DFT results

α-B<sub>2</sub>Mo by PBEsol+DMFT -> electronic specific heat coefficient 4.080 mJ/(mol K²); vs measured: B2Mo (phase not stated): Sommerfeld coefficient = 3.39 mJ/(mol K²)
monoclinic Au<sub>2</sub>RhSr<sub>8</sub> in #12 by r²SCAN -> distance to the convex hull 9 meV atom⁻¹, crystal binding energy relative to isolated atoms 2.81 eV/atom, DOS at the Fermi level 0.64 per eV per atom, band-structure Sommerfeld coefficient γ<sub>band</sub> 16.5 mJ/(mol K²), mass density 4.38 g/cm3, formation energy with SOC -0.392 eV/atom
α-CdSO4 in Pmn21 by a learned potential, harmonic, at constant volume, without any electrons' part, on a structure that the potential relaxed and DFT didn't -> harmonic heat capacity at 298 K by a learned potential 98.4 J/(mol K); vs measured: heat capacity = 99.6 J/(mol K) (298.15 K, calorimetry)
cubic Mo<sub>3</sub>Ti in #225 by r²SCAN -> softest optical mode frequency at q = 0 (negative if unstable) 205.7 cm⁻¹, orientation-averaged linear thermal expansion coefficient α<sub>L</sub>(300 K) 5.984 ppm/K, Grüneisen constant γ at 300 K 1.653, heat capacity C<sub>p</sub> at 300 K 94.80 J/(mol K), S at 298.15 K 112.48 J/(mol K)
hexagonal ordered Mo<sub>0.5</sub>W<sub>0.5</sub>Rh<sub>3</sub> in #187 by PBEsol+DMFT -> electronic specific heat coefficient 8.780 mJ/(mol K²)
tetragonal AgZr<sub>8</sub> in #139 by r²SCAN -> distance to the convex hull 114 meV atom⁻¹, crystal binding energy relative to isolated atoms 5.30 eV/atom, DOS at the Fermi level 1.55 per eV per atom, band-structure Sommerfeld coefficient γ<sub>band</sub> 32.94 mJ/(mol K²), mass density 6.92 g/cm3
trigonal Co<sub>3</sub>CuIn<sub>2</sub> in #156, external pressure of 4.5 GPa by PBEsol+DMFT -> electronic specific heat coefficient 70.20 mJ/(mol K²)
trigonal Cu<sub>2</sub>Ga<sub>2</sub>S<sub>5</sub> in #164, same cell size and shape as Mn<sub>2</sub>Ga<sub>2</sub>S<sub>5</sub> by PBEsol+DMFT -> electronic specific heat coefficient 9.333 mJ/(mol K²)
SrAuZn2Si in I4mm by r²SCAN -> distance to the convex hull 2 meV atom⁻¹, crystal binding energy relative to isolated atoms 3.06 eV/atom, DOS at the Fermi level 0.29 per eV per atom, band-structure Sommerfeld coefficient γ<sub>band</sub> 3.40 mJ/(mol K²), mass density 7.41 g/cm3, formation energy with SOC -0.506 eV/atom
tetragonal GaRhSr in #129 by r²SCAN -> distance to the convex hull 0.0 meV atom⁻¹, crystal binding energy relative to isolated atoms 4.06 eV/atom, DOS at the Fermi level 0.21 per eV per atom, band-structure Sommerfeld coefficient γ<sub>band</sub> 1.50 mJ/(mol K²), mass density 6.02 g/cm3
tetragonal AsLuORu in #129 by r²SCAN -> distance to the convex hull 17 meV atom⁻¹, crystal binding energy relative to isolated atoms 6.07 eV/atom, DOS at the Fermi level 0.23 per eV per atom, band-structure Sommerfeld coefficient γ<sub>band</sub> 2.20 mJ/(mol K²), mass density 9.70 g/cm3
Mg2TiPd9 in P4/mmm by r²SCAN -> distance to the convex hull 9 meV atom⁻¹, crystal binding energy relative to isolated atoms 4.29 eV/atom, DOS at the Fermi level 0.85 per eV per atom, band-structure Sommerfeld coefficient γ<sub>band</sub> 23.9 mJ/(mol K²), mass density 9.69 g/cm3
orthorhombic AlY in #63 by r²SCAN -> heat capacity at 50 K and constant volume 13.8 J/(mol K), heat capacity at 100 K and constant volume 30.6 J/(mol K), heat capacity at 200 K and constant volume 43.0 J/(mol K), heat capacity at 298 K and constant volume 46.6 J/(mol K), heat capacity at 600 K and constant volume 49.0 J/(mol K), heat capacity at 1000 K and constant volume 49.6 J/(mol K)
tetragonal Co<sub>3</sub>Hf<sub>4</sub>Ru in #139 by r²SCAN -> distance to the convex hull 21 meV atom⁻¹, crystal binding energy relative to isolated atoms 6.24 eV/atom, DOS at the Fermi level 0.43 per eV per atom, band-structure Sommerfeld coefficient γ<sub>band</sub> 8.16 mJ/(mol K²), mass density 12.71 g/cm3, formation energy with SOC -0.515 eV/atom
tetragonal Au<sub>3</sub>Ni in #139 by r²SCAN -> distance to the convex hull 99 meV atom⁻¹, crystal binding energy relative to isolated atoms 3.63 eV/atom, DOS at the Fermi level 0.59 per eV per atom, band-structure Sommerfeld coefficient γ<sub>band</sub> 5.60 mJ/(mol K²), mass density 17.03 g/cm3, formation energy with SOC 0.080 eV/atom
tetragonal Au<sub>2</sub>InY<sub>3</sub> in #123 by r²SCAN -> distance to the convex hull 33 meV atom⁻¹, crystal binding energy relative to isolated atoms 4.42 eV/atom, DOS at the Fermi level 0.60 per eV per atom, band-structure Sommerfeld coefficient γ<sub>band</sub> 8.52 mJ/(mol K²), mass density 8.86 g/cm3, formation energy with SOC -0.835 eV/atom
CdTi4ON2 in P-6m2 by r²SCAN -> distance to the convex hull 32 meV atom⁻¹, crystal binding energy relative to isolated atoms 5.75 eV/atom, DOS at the Fermi level 0.47 per eV per atom, band-structure Sommerfeld coefficient γ<sub>band</sub> 8.96 mJ/(mol K²), mass density 6.06 g/cm3
Ba2CrSbO6 in Fm-3m by r²SCAN+U -> heat capacity at 50 K and constant volume 30 J/(mol K), heat capacity at 100 K and constant volume 90 J/(mol K), heat capacity at 200 K and constant volume 167 J/(mol K), heat capacity at 298 K and constant volume 202 J/(mol K), heat capacity at 600 K and constant volume 235 J/(mol K), heat capacity at 1000 K and constant volume 244 J/(mol K)
monoclinic Cl<sub>6</sub>LiNb<sub>2</sub> in #12 by r²SCAN+rVV10 -> distance to the convex hull 25 meV atom⁻¹, crystal binding energy relative to isolated atoms 4.27 eV/atom, DOS at the Fermi level 0.06 per eV per atom, band-structure Sommerfeld coefficient γ<sub>band</sub> 1.26 mJ/(mol K²), mass density 3.58 g/cm3
NbSe in P-6m2 by PBEsol+DMFT -> electronic specific heat coefficient 4.338 mJ/(mol K²)
hexagonal AuC<sub>2</sub>SnTi<sub>4</sub> in #187, same cell size and shape as V<sub>4</sub>AuSnC<sub>2</sub> by PBEsol+DMFT -> electronic specific heat coefficient 15.072 mJ/(mol K²)
B2 ScRh in Pm-3m by r²SCAN -> distance to the convex hull 0.0 meV atom⁻¹, crystal binding energy relative to isolated atoms 5.81 eV/atom, DOS at the Fermi level 0.27 per eV per atom, band-structure Sommerfeld coefficient γ<sub>band</sub> 1.28 mJ/(mol K²), mass density 7.42 g/cm3; vs measured: Sommerfeld coefficient = 1.57 mJ/(mol K²) (CsCl type)
monoclinic Mg<sub>2</sub>O<sub>8</sub>Ta<sub>2</sub>V in #15 by r²SCAN+U -> heat capacity at 50 K and constant volume 29 J/(mol K), heat capacity at 100 K and constant volume 87 J/(mol K), heat capacity at 200 K and constant volume 186 J/(mol K), heat capacity at 298 K and constant volume 240 J/(mol K), heat capacity at 600 K and constant volume 298 J/(mol K), heat capacity at 1000 K and constant volume 315 J/(mol K)
tetragonal HgMg<sub>2</sub>S<sub>4</sub>Zn in #121 by r²SCAN -> 50 K vibrational entropy 35.2 J/(mol K), 100 K vibrational entropy 86.4 J/(mol K), 200 K vibrational entropy 177.6 J/(mol K), 298 K vibrational entropy 245.6 J/(mol K), 600 K vibrational entropy 377.6 J/(mol K), 1000 K vibrational entropy 477.6 J/(mol K)